Formula, Space group, System, Functional, Remark, Result, measured
AgGaSTe, Cc, -, hybrid DFT (HSE06), -, computed direct band gap 1.573 eV, -
Ba₈NiAu₂Zn, P2/m, -, DFT (r2SCAN), -, heat of formation -0.27 eV atom⁻¹, -
Zr₆IrZn₅, Cmmm, -, DFT (r2SCAN), -, shear modulus μ 41.2 GPa; Young's modulus 111 GPa; negative ratio of transverse to axial strain 0.35; theoretical density 8.10 g/cm^3; B 126 GPa; universal anisotropy factor AU 1.7, -
WMnPt4, P4/mmm, -, DFT (r2SCAN), -, total DOS at the Fermi energy calculated with SOC 0.51 per eV per atom; atomization energy per atom with SOC 5.64 eV atom⁻¹, -
YScW₄, F4̄3m, -, DFT (r2SCAN), -, average Bader charge of Y 1.54 e; average Bader charge of Sc 1.55 e; average Bader charge of W -0.77 e, -
IrB, P63/mmc, -, DFT (r2SCAN), -, small-sphere absorption in water over the 400–700 nm range 10 μm²/μm³; small-sphere absorption in water over the 700–1350 nm range 5.6 μm²/μm³, -
permingeatite (Cu₃SbSe₄), -, -, DFT (PBEsol), -, aggregate shear modulus 21.6 GPa; polycrystalline elastic modulus E 58.6 GPa; ν_iso 0.359; stiffness matrix element C11 88.4 GPa; stiffness matrix element C12 60.4 GPa; stiffness matrix element C13 59.8 GPa, "shear modulus = 19 GPa (298 K), Young's modulus = 53 GPa (298 K), Poisson's ratio = 0.3 (polycrystal, 96.6% dense, 295 K, from measured sound velocities)"
Ta₄CN, C2/m, -, "Eliashberg theory (on r2SCAN's linear response, with PBEsol's spin-orbit correction)", -, "r2SCAN λ⟨ω²⟩ with spin-orbit correction where applied 555 meV²; logarithmic average phonon frequency ω_log in r2SCAN, including any spin-orbit correction 20.8 meV", -
Y7SbSe5, Cmcm, -, r2SCAN+rVV10, -, magnetization 0.030 T; spin polarization at the Fermi level -6 %, -
YRhGe₂, Immm, -, DFT (r2SCAN), -, heat of formation -0.90 eV atom⁻¹, -
ZnGa3Al2, P-1, -, DFT (r2SCAN), -, "intraband plasma frequency 10.09 eV; root-mean-square Fermi velocity 14.0 ×10⁵ m/s; ρ0λ product 7.11 ×10⁻¹⁶ Ω m²; plasma frequency along the direction where it is lowest 9.46 eV; ωp,max 10.80 eV; resistivity × MFP along the best axis 6.33 ×10⁻¹⁶ Ω m²", -
BiIn₂RuO₈, Cmmm, -, DFT (r2SCAN), -, hole effective mass along the a axis 3.9 mₑ; effective hole mass parallel to b 5.6 mₑ; c-axis hole effective mass 31 mₑ, -
Cd₃BeSe₄, P4̄3m, at T = 300 K, r2SCAN+rVV10, -, median MFP of heat-carrying phonons 62 nm; κ-weighted median phonon speed 1.7 km/s; median phonon lifetime (heat-carrying modes) 33 ps, -
CsNaSe, P4/nmm, at T = 300 K, r2SCAN+rVV10, -, cubic anharmonic force as a percentage of the harmonic force at classical thermal displacements 25; 100 × τ_4ph⁻¹/τ_total⁻¹ for heat-carrying modes 13; off-diagonal contribution to lattice thermal conductivity in percent 5, -
"MoSi₂/Si(001) stack, with interfacial Sc", -, -, r2SCAN with HSE06 band edges, this method failed its lab check, Schottky barrier height for electrons 0.51 eV; Schottky barrier height for holes 0.61 eV, -
WTiSiGe₃, Amm2, -, DFT (PBEsol), -, cell volume per atom 14.8 Å3/atom, -